Computed values

According to r2SCAN, Y₃Pd₂Si₄ (space group C2/m) has an electric field gradient Vzz at Pd of 10.0 ×10²¹ V/m², a (Vxx − Vyy)/Vzz at the Pd site of 0.22, an unsigned quadrupole coupling constant (QCC) of Pd of 160 MHz and a maximum palladium nuclear quadrupole resonance (NQR) frequency of 47.6 MHz.
According to r²SCAN+rVV10, CsSmS₂ (space group P6₃/mmc) has an effective mass of holes in the a–b plane of 0.96 m_e and a hole eff. mass (c direction) of 10 m_e.
According to r2SCAN, Mg₅Au₃ (space group P6₃/mcm) has an ε″ (interband, 3 eV) of 5.3 and an ε″ (interband, 5 eV) of 2.9.
At the r2SCAN level, Y₂Zn₂Ga (space group Cmmm) shows a number of electrons in occupied 4p states per Ga atom of 2.6 and a DOS-weighted average of E − EF over occupied Ga 4p states of -1.94 eV.
At the r2SCAN level, Ra2PuO2(PO4)2 (space group C2/m) shows an effective valence band density of states (300 K) of 5.3e+20 cm⁻³, a separation of the two highest valence bands in the VBM spin channel of 0.10 eV and an absolute VBM↑–VBM↓ separation of 0.15 eV.
At the r2SCAN level, Ba2Au3ZnIn4 (space group P-4m2) shows a reflectance at a wavelength of 450 nm of 48 %, a reflectance at a wavelength of 550 nm of 66 %, a reflectance at a wavelength of 633 nm of 69 % and a reflectance at a wavelength of 650 nm of 68 %.
At the BEEF-vdW level, a (110)-oriented surface of V₅WRu₄ (space group P4/mmm) (8.5 Å thin film) shows a computed bandgap energy of 0.00 eV.
At the PET-OMAD-S (machine-learned potential) level, TaMoPt2Al4 (space group Pmmm) shows a B0 of 178 GPa.
According to r²SCAN+U+rVV10, AlVCl6 (space group C2/c) has an effective hole mass parallel to b of 6.3 m_e, an effective mass of holes in the a direction of 12 m_e and a hole eff. mass (c direction) of 32 m_e.
At the r2SCAN level, GdVO4 (space group I41/amd) (at 300 K) shows a phonon thermal conductivity of 8.1 W/mK, a κL (isotopically pure) of 8.1 W/mK, a κ_lat (grain size 100 nm) of 5.4 W/mK, a phononic thermal diffusivity of 3.6 mm²/s, a CV of 2.26 MJ/(m³ K) and a heat-capacity-weighted phonon–phonon linewidth in per cent of frequency of 2.0. Experiment gives it a thermal conductivity of 10.5 W/(m K) (along c, 295 K, quasi-one-dimensional flash method).
At the r²SCAN+rVV10 shifted to the HSE06 gap level, CsZnCrTe3 (space group P21/m) shows a computed optical absorption onset relative to Eg of 0.30 eV, a photon energy at which the direct absorption coefficient reaches 10 μm⁻¹ of 1.67 eV, a 589 nm absorption coefficient due to k-conserving transitions of 18 per μm and an ideal solar cell efficiency for a 0.5 μm thick absorber with direct absorption only of 20.4 %.
At the HSE06 level, a S_O center in a-O₆₀Sr₂₀Ti₂₀ (site-averaged) (remark: this method failed its lab check; a learned potential made the glass) shows a (0/+2) defect level above the top of the valence band of 2.03 eV and a (0/+2) defect level below the bottom of the conduction band of 2.78 eV.
At the r2SCAN level, La₅Ir₂In₂ (space group Cmce) shows an orbital-resolved DOS at EF for La 5d (eV⁻¹ per La atom) of 0.73, an orbital-resolved DOS at EF for La 4f (eV⁻¹ per La atom) of 0.091, an orbital-resolved DOS at EF for Ir 5d (eV⁻¹ per Ir atom) of 0.23, an orbital-resolved DOS at EF for In 5s (eV⁻¹ per In atom) of 0.048 and an orbital-resolved DOS at EF for In 5p (eV⁻¹ per In atom) of 0.64.
According to r2SCAN, a dilute Sn solute in cubic Laves phase LaAl2 (space group Fd-3m) (remark: it replaces Al; with a chemical potential of -0.69 eV for the replaced atom) has an enthalpy of solution from the pure element of -0.83 eV.
At the r2SCAN level, YCu4P2 (space group P42/mnm) shows a N(EF) of 0.23 per eV per atom.
At the r2SCAN level, the (001) surface of Gd2Mo3O12 (space group P-421m) (ending in O over Mo, from the bulk band edges) shows an E_vac − E_VBM of 9.14 eV.
According to r2SCAN, double perovskite NaLa₂IrO₆ has a largest atom-resolved magnetic moment of 0.82 Bohr magnetons, a net magnetization of 0.00 T and an energy change from FM to the most stable non-FM ordering of -2 meV per magnetic atom.
According to r2SCAN, Fe4Au (space group I4/m) has an ε″ (interband, 0.5 eV) of 64, an ε″ (interband, 0.75 eV) of 28, an ε″ (interband, 1 eV) of 23, an ε″ (interband, 1.25 eV) of 22, an ε″ (interband, 1.5 eV) of 21 and an ε″ (interband, 2 eV) of 15.
According to r²SCAN+rVV10, Au(111) on Ni2Si(210) (Co2Si structure) has an interfacial work of separation of 2.81 J m-2, an angle of contact of 0 ° and an interfacial spacing d of 1.84 Å.
According to r²SCAN+U, Ca₂NiAsO₆ (space group P2₁/m) has an energy above the convex hull of 134 meV atom⁻¹ and a crystal density of 4.88 g/cm³.
According to r2SCAN, Sc₂CoCuSn₂ (space group P3m1) has a cell volume per atom of 18.9 A^3/atom.
At the r2SCAN level, La₄Pd₂In₅ (space group P2/m) shows a Re εr at 633 nm wavelength of -4.8 and an Im(ε) at 633 nm of 16.
At the r²SCAN+rVV10 with HSE06 band edges level, Si vacancy in La3CuSiSe7 (space group P63) (remark: further charges may be stable) shows a number of unpaired spins in charge state +1 of 1, a number of unpaired spins in charge state 0 of 0.00, a number of unpaired spins in charge state -2 of 0.00 and a number of unpaired spins in charge state -4 of 0.00.
According to HSE06, a V_O center in Ba₂WO₅ (space group Pnma) (crystallographic site 4a located at 0, 0, 0) (remark: further charges may be stable) has a ZPL (h⁺ capture at q = +1) of 3.78 eV, an E_rel (h⁺ capture at q = +1) of 1.31 eV, a mean phonon energy of the q → q + 1 hole-capture transition with q = +1 of 62 meV, a lower bound on the electron–phonon coupling strength (Huang–Rhys S) for hole capture at defect charge +1 of 21.0, a crossing-point barrier for nonradiative multiphonon hole capture by the center in charge state +1 of 1.17 eV and an emission peak energy for radiative hole capture in charge state +1 of 2.47 eV.